DFT results

| Crystal | Symmetry | Case | observed | Theory | Remark | Result |
|---|---|---|---|---|---|---|
| CuMn2(PO4)3 | P-1, No. 2 | - | - | r2SCAN+U | - | bulk over shear modulus 1.75; longitudinal sound speed 6.31 km/s; transverse sound speed 3.59 km/s; mean sound speed 4.00 km/s; Debye temperature 526 K; minimum lattice thermal conductivity 1.5 W/(m K) |
| PbCu2MnCl6 | R-3, No. 148 | - | - | r2SCAN+U | - | formation energy -1.09 eV/atom |
| ZrAsO4 | Cm | - | - | r²SCAN | - | powder d 3.77 pm/V; largest d with pump and harmonic polarised alike 8.27 pm/V; Miller ratio 0.194 pm/V |
| Pt2Cu5 | C2/c, No. 15 | - | - | r²SCAN | - | permittivity at 633 nm (ε1) -11; permittivity at 633 nm (ε2) 19 |
| B6C | R-3m, No. 166 | absolute temperature 300 K | - | r²SCAN | - | lattice thermal conductivity within one 100 nm grain (a) 47 W/(m K); lattice thermal conductivity within one 100 nm grain (b) 47 W/(m K); lattice thermal conductivity within one 100 nm grain (c) 30 W/(m K) |
| film of CuAu(101) on rock salt-structured BaO(001) | - | - | - | r2SCAN+rVV10 | this method failed a lab check: a work of adhesion's change between two substrates | work of separation 0.90 J/m²; work of adhesion (at most twice the metal's surface energy) 0.90 J/m²; contact angle 111 degrees |
| Cu2ZnSnS2Te2 | Fmm2, No. 42 | at 2 GPa | - | PBEsol | - | volume 22.8 Å³/atom |
| Zn3RhGa2 | Immm, No. 71 | - | - | optB86b-vdW | - | density of states within about 0.2 eV of the Fermi level 0.346 states/eV per atom |
| GeBi2STe3 | R3m | - | - | HSE06 | - | theoretical band gap 0.38 eV |
| Al4SiC4 | P63mc | interstitial C, in the growth that favours it most | - | r2SCAN with HSE06 band edges | further charges may be stable | formation energy with Fermi level in mid gap 3.53 eV |
| CrSi | P21/c, No. 14 | -2% [100] uniaxial strain | unstrained CrSi (P213): volume = 12.33 Å³/atom (diffraction) | MACE-MPA-0 (machine-learned potential) | - | volume 12.1 Å³/atom |
| Mn2VO4 | Cm, No. 8 | - | - | r2SCAN+U shifted to the HSE06 gap | - | theoretical onset above band gap 0.07 eV; onset of direct absorption at 10 per μm 1.31 eV; direct absorption at 589 nm 34 per μm; efficiency of an ideal solar cell 0.5 μm thick by direct absorption 30.6 % |
| AlB2-type MgB2 | - | - | - | HSE06+SOC | - | undoped conductivity over relaxation time (a, 300 K) 1100 ×10¹⁸ per Ω m s; undoped conductivity over relaxation time (a, 600 K) 1100 ×10¹⁸ per Ω m s; undoped conductivity over relaxation time (a, 900 K) 1100 ×10¹⁸ per Ω m s; undoped conductivity over relaxation time (c, 300 K) 1100 ×10¹⁸ per Ω m s; undoped conductivity over relaxation time (c, 600 K) 1100 ×10¹⁸ per Ω m s; undoped conductivity over relaxation time (c, 900 K) 1100 ×10¹⁸ per Ω m s |
| W2P | P4/nmm, No. 129 | - | - | vdW-DF-cx | - | volume 14.6 Å³/atom |
| Sn(SeO3)2 | Pa-3 | - | - | HSE06 | - | electronic permittivity 3.12; refractive index 1.77; birefringence 0.000; reflectance below the gap 0.077; electronic polarisability 13.8 Å³ per formula unit |
| ThNBr | P4/nmm, No. 129 | manganese on the thorium site | - | HSE06 | - | transition level above valence band (+1/0) 0.21 eV; transition level below conduction band (+1/0) 3.42 eV; transition level above valence band (0/-1) 0.25 eV; transition level below conduction band (0/-1) 3.38 eV; transition level above valence band (-1/-2) 2.54 eV; transition level below conduction band (-1/-2) 1.08 eV |
| CuGa2PN4 | I-42m, No. 121 | - | - | HSE06 | - | theoretical least direct gap 3.17 eV; theoretical band gap with spin-orbit coupling 2.43 eV |
| SiBiP | Pc, No. 7 | - | - | r2SCAN+rVV10 | - | unscreened plasma energy of free electrons 5.10 eV; least unscreened plasma energy over polarisations 0.35 eV; lowest plasmon 1.82 eV; width of clear window above plasmon 0.00 eV; sunlight absorbed by an opaque piece 51 %; daylight through a 10 nm film 46 % |
| AgIn2SbO6 | R3, No. 146 | - | - | r²SCAN | - | distance to the next valence band 0.06 eV |
| Cs2Hg2P2Se6 | C2/m, No. 12 | - | - | r2SCAN+rVV10 | - | band centre from the valence band top (filled shells, Se 4p) -2.49 eV |
| Pb2MnOsO8 | Cmmm, No. 65 | - | - | HSE06 | - | theoretical band gap 0.00 eV |
| W3Co2Al3 | P-62m, No. 189 | - | - | optB88-vdW | - | volume 14.5 Å³/atom |
| ScTaRu2 | P4/mmm, No. 123 | - | - | r²SCAN | metallic, and in good metals electrons carry most of the heat | bulk over shear modulus 1.95; longitudinal sound speed 5.73 km/s; transverse sound speed 3.16 km/s; mean sound speed 3.52 km/s; Debye temperature 417 K; minimum lattice thermal conductivity 1.1 W/(m K) |
| NaTl2Cr3F12 | C2/m, No. 12 | - | - | r2SCAN+U | - | nearest neighbours (Cr–F) 1.87 Å; nearest neighbours (Na–F) 2.40 Å; nearest neighbours (Tl–F) 2.52 Å |
| KSbOSe | Cc, No. 9 | - | - | r2SCAN+rVV10 shifted to the HSE06 gap | - | theoretical onset above band gap 0.28 eV; onset of direct absorption at 10 per μm 3.12 eV; direct absorption at 589 nm 0.00 per μm; efficiency of an ideal solar cell 0.5 μm thick by direct absorption 7.7 % |
| Ca5Sb2Te2 | Cmce, No. 64 | - | - | r2SCAN+rVV10 | without LO-TO splitting | highest zone-center phonon 232 cm-1 |
| MnAg2AuS4 | I-42m | +1% biaxial strain in the (001) plane, other dimensions held | - | r²SCAN | without LO-TO splitting | highest zone-center phonon 345 cm-1 |
| ScMg2Au | F-43m, No. 216 | - | - | r²SCAN | - | states at Fermi level with spin-orbit coupling 0.49 per eV per atom |
| In3Co3V2O14 | Cm, No. 8 | - | - | r²SCAN | - | largest spin moment on one atom 2.910 μB |
| Na6HCl5 | C2/m, No. 12 | - | - | HSE06 | - | theoretical least direct gap 6.07 eV; theoretical band gap with spin-orbit coupling 5.87 eV |
| CdAg | R-3m, No. 166 | - | - | LDA | - | density of states within about 0.2 eV of the Fermi level 0.276 states/eV per atom; Drude plasma energy (mean over directions) 8.824 eV; Drude plasma energy (in the basal plane) 8.782 eV; Drude plasma energy (along c) 8.908 eV; resistivity times mean free path, ρλ (mean over directions) 9.175 10⁻¹⁶ Ω m²; resistivity times mean free path, ρλ (in the basal plane) 9.103 10⁻¹⁶ Ω m² |
| La3Rh2 | R-3 | - | - | r²SCAN | - | magnetisation 0.017 T; spin polarisation at Fermi level 11 % |